Computed values

Q: What does DFT (r2SCAN) give for Zr4Pd2In5 (P2/m)?
A: The net moment is 0.00 μB per atom.

Q: What does DFT (r2SCAN) give for RhSnS (P21/c)?
A: The net moment is 0.00 μB per atom.

Q: What does PBEsol+SOC give for Fe3Ge (Pm-3m) (+2% uniaxial strain along [001], other dimensions held)?
A: The net moment is 1.57 μB per atom.
When unstrained Fe3Ge (Pm-3m) is measured, the net moment is 1.65 μB/atom (by magnetisation measurements).

Q: What does DFT (r2SCAN) give for TiAu5 (Cmmm) (at 10 GPa)?
A: The net moment is 0.16 μB per atom.

Task: estimate the DFT (r2SCAN) result for Mn2Rh2H (Cmce).
Answer: net moment 1.84 μB per atom

Task: estimate the DFT (r2SCAN) result for LiYO2 (Pnma).
Answer: net moment 0.00 μB per atom

Q: What does DFT (r2SCAN) give for Y2VCu3 (R-3m)?
A: The net moment is 0.63 μB per atom.

Q: What does r2SCAN+U give for Ag3CrI2F6 (C2/m)?
A: The net moment is 0.00 μB per atom.

Task: estimate the DFT (r2SCAN) result for Ni7Ir3 (C2/m).
Answer: net moment 0.81 μB per atom

Task: estimate the DFT (r2SCAN) result for Ni2IrInB (P4/mmm).
Answer: net moment 0.00 μB per atom

Task: estimate the DFT (r2SCAN) result for Pt8In (I4/mmm).
Answer: net moment 0.00 μB per atom

Q: What does DFT (r2SCAN) give for NbW2Mo (Immm)?
A: The net moment is 0.00 μB per atom.